First-principles data

According to HSE06, substitutional Pb on the Bi site (PbBi) in LaBiCu₂O₂S₂ (space group P4mm) has a (0/-1) acceptor level above the valence band of 0.02 eV and a (0/-1) acceptor level below the conduction band of 1.40 eV.

At the r2SCAN+rVV10 level, MgGa₂Te₄ (space group I422) (remark: has imaginary modes; may be too low, without LO-TO splitting) shows a high-frequency edge of the phonon DOS of 245 cm-1.

According to r2SCAN+D3(BJ), a sheet of Ag2RhBr6 (space group P-31m) (1 layer) has a cleavage energy of 0.24 J/m2.

At the r2SCAN+rVV10 level, Cs₂(N₃)Br (space group P4/mbm) shows an electron mass m* in the basal (ab) plane of 0.57 m0 and an electron effective mass along c of 1.2 m0.

According to r2SCAN+rVV10, BTe (space group R3̄m) has a mean on-site force constant Φ_ii of B of 229 N/m and a mean on-site force constant Φ_ii of Te of 180 N/m.

In experiments on TlPF6 (Pa-3), the volume is 15.64 Å³/atom (diffraction). At the optB88-vdW level, TlPF₆ (space group R3̄m) shows a mean atomic volume of 14.9 A^3/atom.

As measured, ZrSSe (P-3m1) has a band gap of 1.46 eV (single crystal, n-type, approximate). At the r2SCAN+D3(BJ) level, a neutral vacancy on the S sublattice (VS) in ZrSSe (space group P2/m) (24 atoms per supercell) (remark: doubtful: the moment doesn't fit the electron count, so bands are partly filled on this k-mesh) shows a calculated width of the largest electronic gap close to E_F of 1.024 eV and a calculated HOMO-LUMO energy gap ΔE_HL of 0.000 eV.

According to r2SCAN+rVV10, Pt(111) bonded to TiO₂(101) (rutile type) has an interfacial distance of 1.97 Å.

At the r2SCAN+rVV10 level, AgInTiTe₃ (space group P2₁/m) shows a real relative permittivity (n² − k²) at 633 nm of 11 and an ε_2 at 633 nm of 19.

According to r2SCAN+U, SrAcFeReO₆ (space group P4/mmm) has a ρ_calc of 8.53 g/cm³ and an E_hull (compound itself excluded from the hull) of 48 meV per atom.

According to r2SCAN, Zr₂VMo₃ (space group R3̄m) has an average Bader volume of Zr of 15.1 Å^3, an average Bader volume of V of 13.8 Å^3 and an average Bader volume of Mo of 20.9 Å^3.

According to r2SCAN, Rh₂Ni₂Mg₃In (space group Fmmm) (biaxial ε_∥ = -3%, (100) plane) has a lowest optical phonon frequency at Γ (imaginary shown as negative) of 52.89 cm-1.

According to r2SCAN, Nb₂AuC (space group R3m) has a reflectivity (450 nm) of 48 %, a reflectivity (550 nm) of 49 %, a reflectivity (633 nm) of 54 % and a reflectivity (650 nm) of 54 %.

At the r2SCAN level, LaGe2 (space group Cmmm) shows a lanthanum 5d occupation number per atom of 2.1, a La 5d-band center vs. E_F (occupied states) of -2.40 eV, a lanthanum 4f occupation number per atom of 0.2, a La 4f-band center vs. E_F (occupied states) of -1.43 eV, a germanium 4s occupation number per atom of 1.4 and a Ge 4s-band center vs. E_F (occupied states) of -8.63 eV.

According to HSE06, Ca on Al's site next to Ge on Al's site in wurtzite AlN (space group P63mc) (remark: shallow levels aren't counted) has a highest thermodynamically stable charge state of 2 e and a lowest stable charge state of -2 e.

According to r2SCAN shifted to the HSE06 gap, SrTaO₂N (space group C222₁) has a RI (long-wavelength limit) of 2.44, a high-frequency dielectric constant ε_∞ of 5.95, a refractive index n (λ = 589 nm) of 2.67, a long-wavelength birefringence of 0.331, a Δn(589 nm) of 0.597 and an energy at which direct absorption first reaches 1 per micrometre of 2.27 eV.

At the r2SCAN+rVV10 level, Na2HfSnSe4 (space group P2/m) shows an onset of interband transitions of 1.30 eV, an α_s (opaque sample) of 68 %, a visible light transmission (VLT) through a 10 nm film of 47 %, a width of the energy range where the principal components of Re ε differ in sign of 0.00 eV and a mean interband ε″ (800–2500 nm) of 0.56.

According to r2SCAN, ZrNi4Ir (space group F-43m) has a σ_abs/V for a small spherical nanoparticle in water at λ = 400–700 nm of 13 μm²/μm³ and a σ_abs/V for a small spherical nanoparticle in water at λ = 700–1350 nm of 3.9 μm²/μm³.

According to PBEsol, the (110) facet of FeAsTe (space group P2₁/c) (slab thickness = 8.2 Å) has a largest on-site spin moment of 1.288 μ_B.

At the LDA+SOC level, SrCaSb (space group I4/mmm) (under 2 GPa) shows a lowest optical phonon frequency at Γ (imaginary shown as negative) of 65.99 cm-1.

According to r2SCAN, Sc₂HfS₅ (space group Cmcm) has an average Sc vibrational frequency ω_av of 211 cm-1, an average Hf vibrational frequency ω_av of 112 cm-1 and an average S vibrational frequency ω_av of 233 cm-1.

According to PBEsol, Pd₃Te₈ (space group R3̄) has a mean atomic volume of 24.4 A^3/atom.

According to r2SCAN+rVV10, Ag2GaSnSe4 (space group I-4) has a net spin moment with SOC of 0.39 μB per formula unit.

At the r2SCAN+SOC level, electrons in the conduction band of Ca₂PtO₄ (space group Cmmm) shows a maximum S²σ/τ at 300 K of 18 ×10¹⁰ W/(m K² s), a maximum S²σ/τ at 600 K of 33 ×10¹⁰ W/(m K² s) and a maximum S²σ/τ at 900 K of 40 ×10¹⁰ W/(m K² s).

According to r2SCAN+D3(BJ), a sheet of Sn2SSe3 (space group P2/m) (1 layer) (remark: doubtful) has a VBM depth below vacuum of 6.46 eV.

At the r2SCAN+rVV10 level, tetragonal TaAs(103) on a cubic ZnSe(110) substrate (remark: this method failed a lab check: work of separation) shows a work per unit area to separate the interface into two free surfaces of 0.428 J/m2.

When unstrained SnS2 (CdI2 type, P-3m1) is measured, the smallest direct gap is 2.88 eV (single crystal, forbidden direct transitions, optical absorption). According to rev-vdW-DF2, SnS2 (space group P21/c) (-3% biaxial strain in the (100) plane, other dimensions held) has a calculated smallest valence-to-conduction band gap at the same k-point of 1.360 eV.

At the r2SCAN level, the (001) facet of β-CdP₂ (space group P4₃2₁2) (outermost layer Cd, subsurface P) shows a half the trace of the surface stress tensor (tensile positive) of -0.1 N/m.

At the r2SCAN level, Sr₂In₃ (space group Fdd2) shows an elastic shear modulus of 21.9 GPa, a Young's modulus of 54.3 GPa, a transverse contraction ratio of 0.24, a ρ_calc of 5.39 g/cm³, a bulk modulus B of 35.2 GPa and a Ranganathan–Ostoja-Starzewski anisotropy index of 0.47.

According to PET-OMat-S (machine-learned potential), Mg2ZnCdS3Se (space group P4/mmm) has a G_H of 39.43 GPa, a VRH Young's modulus of 100.3 GPa, an elastic stiffness constant C11 of 125.3 GPa, an elastic stiffness constant C12 of 45.92 GPa, an elastic stiffness constant C13 of 47.44 GPa and an elastic stiffness constant C33 of 126.7 GPa.

At the r2SCAN+D3(BJ) level, ZrVS₄ (space group Cm) (using the ZrMoS₄ cell parameters) shows a lowest optical phonon frequency at Γ (imaginary shown as negative) of 95.48 cm-1.

According to r2SCAN, SrCaHf₂O₆ (space group Imm2) has an elastic stiffness constant C11 of 300 GPa, an elastic stiffness constant C12 of 74.3 GPa, an elastic stiffness constant C13 of 124 GPa, an elastic stiffness constant C22 of 307 GPa, an elastic stiffness constant C23 of 96.6 GPa and an elastic stiffness constant C33 of 336 GPa.